- trigonal C3 Ge3 Si2(11-20) slab (#156), 6.6 Å thin film: DFT (PBE) workfunction 4.39 eV
- cubic Ni1 W3 (#221): DFT (PBE) formation enthalpy 0.18 eV per atom
- cubic Cd3 Y1 (#221): r²SCAN, from the optical spectrum Drude plasma frequency 6.14 eV
- tetragonal As1 Ba2 (#139): r²SCAN+rVV10 net magnetization 0.00 μB/atom
- monoclinic Al1 N5 Sc3 Y1 (#8): HSEsol theoretical minimum direct band gap 2.252 eV
- AlBNP (P3m1): DFT (PBE) lowest zone-center optical phonon frequency (negative if imaginary) 184.4 cm-1
- EuMgF4 (Cmc21): r2SCAN meta-GGA density ρ 5.25 g/cm3, signed distance to the hull of all other phases (positive above) 19 meV per atom, cohesive energy per atom 5.18 eV per atom; vs observed: EuMgF4 (Cmcm): density 5.21 g/cm³ (X-ray density, X-ray powder diffraction)
- orthorhombic Cl3 Fe1 (#70), transition: Curie: r²SCAN+U+rVV10 fit to orders Weiss temperature θ from a fit to spin-configuration energies 28 K; vs observed: Cl3 Fe1 (R-3): Curie-Weiss temperature -11.5 K
- orthorhombic Mo1 Pt2 (#71): MS2 (remark: doubtful: it includes the strain energy of another functional's geometry) formation enthalpy -0.40 eV per atom
- orthorhombic As2 Cd1 Ra2 (#72): r²SCAN+rVV10 K0 39 GPa
- trigonal B1 C1 Nb1 V1 (#156): AM05 average DOS within approximately ±0.2 eV of the Fermi level 0.453 states/eV per atom, average electron speed at the Fermi level 5.336 10⁵ m/s
- Pd5CdSe (P4/mmm): r2SCAN meta-GGA density ρ 10.47 g/cm3, signed distance to the hull of all other phases (positive above) -31 meV per atom, cohesive energy per atom 3.76 eV per atom, total DOS at the Fermi energy 0.34 per eV per atom
- cubic P1 Y1 (#225): DFT (PBE) average DOS within approximately ±0.2 eV of the Fermi level 0.105 states/eV per atom
- tetragonal Cu1 S4 Tl1 W1(110) slab (#82): HSE06, with the vacuum from r²SCAN+rVV10 surface HSE06 ionisation potential (IP) 5.62 eV, electron affinity χ of the lowest-energy surface calculated with HSE06 3.47 eV
- trigonal C1 N2 Nb1 Ti2 (#156): WC theoretical bandgap 0.00 eV
- AuGa2 (Fm-3m), (100) surface: DFT (PBE) workfunction 4.47 eV
- tetragonal Ba1 Ir2 Si2 (#139): r2SCAN meta-GGA surface energy γ of the lowest-energy face in its most stable termination 0.48 J/m2, WF of the most easily formed facet in its most stable termination 2.34 eV
- trigonal Ga4 S2 Se1 Te1 (#156): rSCAN (remark: doubtful: it includes the strain energy of another functional's geometry) formation enthalpy -0.63 eV per atom
- tetragonal Ac1 Sb1 Se1 Te3 (#129): r²SCAN+rVV10 width of the photon-energy interval showing hyperbolic behaviour 2.67 eV, CIELAB chroma C*ab 9, CIELAB L* 85, color coordinate a* 1, b* color value (+ yellow, − blue) 9, lowest principal plasma energy 0.28 eV
- orthorhombic Co4 S5 Zn1 (#36): r²SCAN+rVV10 average volume per atom 18.2 Å³/atom
- orthorhombic Cl1 Cu1 (#58): r²SCAN+rVV10 average volume per atom 18.6 Å³/atom; vs observed: Cl1 Cu1 (P63mc): volume 21.25 Å³/atom (diffraction)
- ceria (CeO2), at 10 GPa: DFT (PBEsol) lowest zone-center optical phonon frequency (negative if imaginary) 317.8 cm-1, isotropic average of the lattice thermal conductivity tensor at room temperature 27.97 W/m-K, directionally averaged lattice thermal conductivity at room temperature without isotope scattering 28.06 W/m-K; vs observed: CeO2 (Fm-3m) at ambient pressure: thermal conductivity 10.8 W/(m K) (300 K)
- monoclinic Ir2 Ni1 Ru1 Si8 (#10): DFT (PBE) average volume per atom 15.0 Å³/atom
- rhombohedral Hg1 Se1 (#148): HSE06 hybrid DFT theoretical bandgap 2.01 eV; vs observed: Hg1 Se1 (F-43m): band gap 0.0 eV (zero-gap material)
- w-BN, at 16 GPa: DFT (PBEsol) a 2.510 Å, c-axis length 4.153 Å, density ρ 3.639 g/cm3, mean nearest-neighbour (NN) spacing 1.540 Å, minimum distance from N to its nearest neighbors 1.540 Å, largest N–ligand distance in the first coordination shell 1.554 Å; vs observed: BN (wurtzite (B4), P63mc) at ambient pressure: a = 2.55, c = 4.215 Å (X-ray powder diffraction); BN (wurtzite, P63mc) at ambient pressure: density 3.49 g/cm³ (296 K)
- AlGaP2 grown cation-first on Ga2PAs that is strained by +0%: DFT (PBEsol) magnitude of the barrier-layer strain εb 1.74 %
- Cs3PtI (P-6m2): r²SCAN+rVV10 density ρ 5.23 g/cm3, signed distance to the hull of all other phases (positive above) 94 meV per atom, cohesive energy per atom 2.68 eV per atom
- tetragonal Ho1 Ru2 Si2 (#139): r2SCAN meta-GGA density ρ 8.58 g/cm3, signed distance to the hull of all other phases (positive above) -169 meV per atom, total DOS at the Fermi energy 0.43 per eV per atom
- Rb2CuRhCl6 (P-3m1): r²SCAN, of the electrons alone, at long wavelengths optical birefringence 0.528, n 2.084
- rhombohedral Ge1 Mg1 O3 (#167): PET-MAD-S 1.6 (machine-learned potential) average volume per atom 10.9 Å³/atom; vs observed: Ge1 Mg1 O3 (C2/c): volume 10.88 Å³/atom (293 K, diffraction)
- rhombohedral Li5 Zr2 (#166): PET-OMat-S (machine-learned potential) average volume per atom 19.3 Å³/atom
- monoclinic As2 Mn3 (#11): r²SCAN+rVV10 average volume per atom 20.4 Å³/atom